composition	cell volume (experimental) [Å³]
HfCl4 (P2/c, 10 atoms per cell, diffraction)	273.5
MnTi2O4 (spinel, Fd-3m, 56 atoms per cell, approximate value, from solid solution study)	642.7
MnO2 (high-temperature cubic, Fd-3m, 48 atoms per cell)	518.9
Na2Ti6O13 (C2/m, Z = 2, diffraction)	512.4
H10PtC2N2Cl2 (P4/mnc, 68 atoms per cell, 293 K, diffraction)	696.3
CaO (Fm-3m, Z = 4, 298 K, diffraction)	111.3
NdN (NaCl type, Fm-3m, Z = 4)	136.7
GeBi6Te10 (trigonal, R-3m, hexagonal axes, Z = 3, XRD)	1676
SrTiO3 (cubic, Pm-3m, Z = 1)	59.32
CeNiC2 (orthorhombic CeNiC2-type, Amm2, Z = 2, 300 K, Amm2 setting, powder XRD)	108.6
Zn4B6O13 (I-43m, 46 atoms per cell, 40 K, diffraction)	417.3
CoHO2 (R-3m, hexagonal axes, Z = 3)	92.57
Ni2TiAl (L2_1, Fm-3m, Z = 4)	201.7
CeNiSnH (Pna21, 16 atoms per cell, diffraction)	268.9
Zr6Co16Ge7 (Mg6Cu16Si7 type, Fm-3m, Z = 4)	1572
MgCNi3 (cubic antiperovskite, Pm-3m, 5 atoms per cell)	55.33
Fe2C2N3F5 (Imma, 48 atoms per cell, 296 K, diffraction)	649.1
NaSn2As2 (rhombohedral layered Zintl phase, R-3m, hexagonal axes, 15 atoms per cell, hexagonal setting, powder XRD)	381.9
PrP (Fm-3m, Z = 4, diffraction)	203.3
Ti5Te4 (I4/m, 18 atoms per cell, diffraction)	389.7
Ba3Ga2N4 (Pnna, Z = 4, diffraction)	656.3
AlSb (zincblende, F-43m, Z = 4)	228.1
Cd2H16C3S3N2O14 (P-1, Z = 2, 293 K, diffraction)	759.1
BaSiPt (P213, Z = 4, single crystal, 293 K, single-crystal X-ray diffraction)	290.6